At the PBEsol+SOC level, antifluorite Rb₂Se in Fm3̄m shows a hole mass (harmonic mean over directions) of 2.429 m_e.

At the PET-MAD-S 1.6 (machine-learned potential) level, cubic Ag₂O shows a lowest optical phonon at the zone centre (negative if imaginary) of 41.96 cm⁻¹.

According to GGA-PBE, Zr6TiMo9Si2 in P-3m1 has an energy of formation of -0.27 eV/atom.

According to PBEsol on HSE06 bands + spin-orbit coupling, cubic Na₂S (+1.5% biaxial strain in the (110) plane) has an electron mobility at 300 K (mean over directions) of 79.61 cm²/(V s), an electron mobility at 300 K (in the strained plane, on average) of 79.44 cm²/(V s) and an electron mobility at 300 K (normal to the strained plane) of 79.97 cm²/(V s).

At the r2SCAN+rVV10 level, a 2D slab of Al₂CrMnO₄Cl₄ in Fmm2 (1 layer) shows a cleavage energy of 0.24 J/m2.

According to r2SCAN+rVV10, Tl2MoO4 in Pna21 has a density of 7.12 g/cm³, an energy above competing phases of 12 meV/atom and a cohesive energy of 4.82 eV/atom.

According to r²SCAN, lanthanum cobalt boride (LaCo₄B₄) in P4₂/n has a largest atomic moment of 0.81 μB, a magnetisation of 0.36 T, a size of the spin polarisation at Fermi level of 90 % and a lead of parallel spins over the best other order of 20 meV per magnetic atom.

According to GGA-PBEsol, YSn3 in Pm-3m (on the lattice of YIn3) has a phonon-limited resistivity at 300 K of 17.4 μΩ cm.

At the PET-OMAD-S (machine-learned potential) level, indium gallium antimonide (In₃GaSb₄) in P4̄3m shows a volume of 33.0 Å³/atom.

At the r²SCAN level, NaAsF₆ in P312 shows a net moment of 0.00 μB/atom.

At the the Bethe-Salpeter equation (on r2SCAN's bands) level, thallium indium fluoride (Tl₃In₂F₇) in P312 shows a binding energy of the lowest singlet exciton by the Bethe-Salpeter equation of 0.497 eV, a height of the first bright exciton above the lowest singlet of 0.000 meV, a separation of the lowest singlet from the first that isn't dark of 0.000 meV, a total oscillator strength of the first bright exciton of 0.82 per nm³, a best-polarised oscillator strength of the first bright exciton of 2.5 per nm³ and a height of the lowest singlet exciton above the lowest triplet of 791.6 meV.

According to VASP (PBEsol), magnesium-doped GaAs with a dopant concentration of 10^16.87 cm⁻³, annealed at 500 °C after growth at 930 °C, an anion share of 0 and a hydrogen partial pressure of 10^−2 bar has a log10 of the compensating charge per cm³ of 13.51 and a supersaturation of -0.805 eV.

According to r²SCAN, Li2HgO2 in Amm2 has a density of 6.20 g/cm³, an energy above competing phases of 56 meV/atom and a cohesive energy of 3.28 eV/atom.

According to GGA-PBEsol, cubic AlP (-1% uniaxial strain along [001]) (remark: doubtful: the result may have an error that comes from the set-up or the analysis) has a mean electron mass of 0.33 m_e.

At the PET-OMAD-S (machine-learned potential) level, Al₂GaNAs₂ in I4̄m2 shows a bulk modulus of 91 GPa.

According to r2SCAN+rVV10, for one domain at 0 K, Cs₂TeS₂ in Cmc2₁ has a size of the longitudinal piezoelectric coefficient d along c of 11.2 pC/N.

At the r2SCAN+D4 level, As₄O₇ in R3̄m shows a density of 4.07 g/cm³ and an energy above competing phases of 33 meV/atom.

According to AM05, zirconium tin sulfide (ZrSnS₄) in I4̄ has an energy of formation of -0.74 eV/atom.

At the r2SCAN+rVV10 level, silver arsenide (AgAs) in P2₁2₁2₁ shows a volume of 20.7 Å³/atom.

At the r²SCAN level, Ti2CuBe3 in R-3m shows a density of 4.44 g/cm³, an energy above competing phases of -2 meV/atom, a cohesive energy of 4.34 eV/atom and a states at Fermi level of 0.39 per eV per atom.

At the PET-OMAD-S (machine-learned potential) level, magnesium cadmium beryllium sulfide (MgCdBeS₃) in P3m1 shows an elastic constant C44 of 14.19 GPa, a Poisson's ratio (Hill average) of 0.358, a longitudinal speed of sound in a polycrystal of 5.243 km/s, a transverse speed of sound in a polycrystal of 2.468 km/s and an elastic Debye temperature of 303.2 K.

According to revPBE+D3(BJ), a Sb substitutional on Te (Sb_Te) in Cd₂SeTe in R3m (under -1.2% of biaxial strain in the (0001) plane ({111} on the underlying cubic axes), 1 in 7) has a calculated gap between filled and empty levels of 0.000 eV.

At the GGA-PBE level, uranium boride (UB₆) in Pm3̄m (compare: mixture) shows a volume in PBE of 9.61 Å³ per atom, a formation energy in PBE of -0.288 eV per atom and a largest moment on an atom in PBE of 2.20 μB.

According to r²SCAN, GaAlSb2 in P-4m2 (+2.4% biaxial strain in the (001) plane) has a volume of 30.0 Å³/atom.

According to r²SCAN, NaPF₆ in Fm3̄m (+1.5% biaxial strain in the (001) plane) (remark: doubtful) has a volume of 14.7 Å³/atom. Measurements on unstrained NaPF6 (Fm-3m) find a volume of 13.79 Å³/atom (diffraction).

According to PET-OMat-S (machine-learned potential), CsCl-type LaMg (-2% uniaxial strain along [001]) (remark: without LO-TO splitting) has a top optical phonon of 194 cm-1.

According to LDA, FeRuAl2 in Fm-3m has a density of 7.21 g/cm³ and a states at Fermi level of 0.91 per eV per atom.

At the r²SCAN level, lithium rhodium sulfide (LiRh₄S₈) in P3̄m1 shows a density of 5.02 g/cm³, an energy above competing phases of 110 meV/atom, a cohesive energy of 4.20 eV/atom and a states at Fermi level of 0.40 per eV per atom.

At the r²SCAN level, intermetallic CsSn in I4̄ shows a density of 3.94 g/cm³, an energy above competing phases of 65 meV/atom and a cohesive energy of 2.33 eV/atom.

At the r²SCAN level, Na4BaSrO4 in P-3m1 shows a net moment of 0.00 μB/atom.

According to GGA-PBEsol, lanthanum titanium oxide (LaTiO₃) in R3̄c has a density of 6.503 g/cm³, a mean distance to the nearest neighbour of 2.079 Å, a lattice constant a of 5.574 Å, a lattice constant c of 13.37 Å and a mean distance from Ti to its 6 nearest neighbours of 1.985 Å.

According to PET-OMat, anharmonic (SCPH), static frequency at 300 K, on a structure that the potential relaxed and DFT didn't, Th2HgP2O2 in P42/nmc (temperature: 300) has a static frequency of the lowest optical mode at Γ at 300 K by SCPH in a learned potential of 33 cm⁻¹.